Computed values

RbTe (space group Pbam), +0.8% axial strain in the [100] direction | GGA-PBEsol | a: 5.773 Å | b lattice parameter: 10.90 Å | lattice constant c: 4.845 Å | density: 4.640 g/cm^3 | mean nearest-neighbour distance: 3.190 Å | shortest bond length from Rb to its first coordination sphere: 3.539 Å [lab value: RbTe (Pbam): a = 5.854 Å (powder, Rietveld refinement, on the paper's own axes)]
V₃Al (space group P4/mmm), biaxial ε∥ = -2.4%, (100) plane | PBEsol+DMFT | highest long-lived on-site d-electron moment in the paramagnetic (PM) phase: 0.231 Bohr magnetons | largest instantaneous d-shell moment m_inst: 1.921 Bohr magnetons | m*/m_band: 1.282
Hf₆NiAl₂ (space group Ama2), (101) face, without spin polarization | r2SCAN meta-GGA | surface formation energy: 2.02 J/m²
RbNaS (space group P4/nmm), calcium at the sodium position (Ca_Na), Δμ at the growth limit of lowest defect ΔHf | r2SCAN+rVV10 with HSE06 band edges (remark: further charges may be stable) | formation energy (EF = Eg/2): -0.30 eV